{"compound": "NaMnTiCl7", "space_group": "#146", "method": "GGA-PBE", "calculated energy gap [eV]": 1.2}
{"compound": "Ti2CuAl", "space_group": "#123", "method": "GGA-PBE", "remark": "doubtful: it includes the strain energy of another functional's geometry", "heat of formation [eV/atom]": -0.2}
{"compound": "IrCuAl", "space_group": "#156", "method": "r²SCAN", "remark": "without LO-TO splitting", "ω_max(Γ) [cm⁻¹]": 373}
{"compound": "RbCaI3", "space_group": "#62", "method": "r2SCAN, without spin-orbit coupling, averaged at 300 K", "average effective mass of holes [m_0]": 4.91}
{"compound": "rhombohedral KNbO3", "system": "under 4 GPa", "method": "WC", "remark": "doubtful", "hole effective mass m_h* harmonically averaged over directions [m_0]": 1.452}
{"compound": "SbTe3", "space_group": "#164", "method": "optB86b-vdW", "calculated density [g/cm3]": 6.33}
{"compound": "Ni3Bi2S2", "space_group": "#15", "method": "r²SCAN", "cell volume per atom [Å³ per atom]": 18, "lab value": "Ni3Bi2S2 (C2/m): volume = 18.28 Å³/atom (diffraction)"}
{"compound": "Mg2NiH4", "space_group": "#121", "method": "HSE", "calculated energy gap [eV]": 0.7, "lab value": "Mg2NiH4 (low-temperature monoclinic, C2/c): band gap = 1.68 eV (powder, resistivity and reflection)"}
{"compound": "La2NBr3", "space_group": "Ibam", "method": "GGA-PBE", "cell volume per atom [Å³ per atom]": 28}
{"compound": "ordered W0.5Mo0.5STe", "space_group": "#156", "system": "arsenic replacing tellurium (As_Te) (next to 3 W), site fraction 1/8", "method": "r2SCAN+rVV10", "calculated occupied-unoccupied gap [eV]": 0.000}
{"compound": "4Hc-TaSe2", "system": "ultrathin sheet, number of layers: 1", "method": "PBE+D3(BJ)", "DOS within ~0.2 eV of E_F [states/eV per atom]": 0.806}
{"compound": "CuZn4As3", "space_group": "#8", "method": "r2SCAN+rVV10", "B_0 [GPa]": 68}